Mg₁₀Hg₂B₁₈O₃₉ (Cm, #8) | a hybrid's calculation of manganese's light (HSE06 ΔSCF on r²SCAN+U's structure, scaled to measurement) | emission energy E_em of Mn²⁺ 2.31 eV